Calculated properties

compound	symmetry	case	method	remark	result	observed
La6IrO12	R-3, #148	+2% biaxial strain in the (0001) plane	mBEEF	-	maximum local spin moment 1.586 μ_B	-
Sr2Ag2CoO2Se2	I4/mmm, #139	-	HSE06	-	maximum local spin moment 2.634 μ_B	ordered moment 3.7 μB (for Co, 5 K, powder neutron diffraction)
MnO2	Pnnm, #58	at 4.5 GPa	TASK	-	maximum local spin moment 3.091 μ_B	MnO2 (P42/mnm) at ambient pressure: ordered moment 2.34 μB (for Mn)
Ba2V3O9	P21, #4	Hf atom occupying a vanadium lattice site (site 3 of 3), 1 in 6	r²SCAN	doubtful: differences from other cells or methods may come from unequal k-meshes, smearings or other settings	maximum local spin moment 0.832 μ_B	-
Li2ReI6	P-31m, #162	-	r²SCAN	not the ground state	maximum local spin moment 2.502 μ_B	-
Ga15NiSb16	I-43m, #217	-	PBEsol+U	doubtful: the moment doesn't fit the electron count, so bands are partly filled on this k-mesh	maximum local spin moment 0.808 μ_B	-
ZrFe4Au	F-43m	-	GGA-PBEsol	-	maximum local spin moment 1.987 μ_B; speed of sound (shear waves, polycrystal) 2.998 km/s; Debye temperature from elastic wave velocities 419.9 K	-
AuCuFe2O4	P-6m2	+2.4% biaxial strain in the (0001) plane	LAK	-	maximum local spin moment 4.148 μ_B	-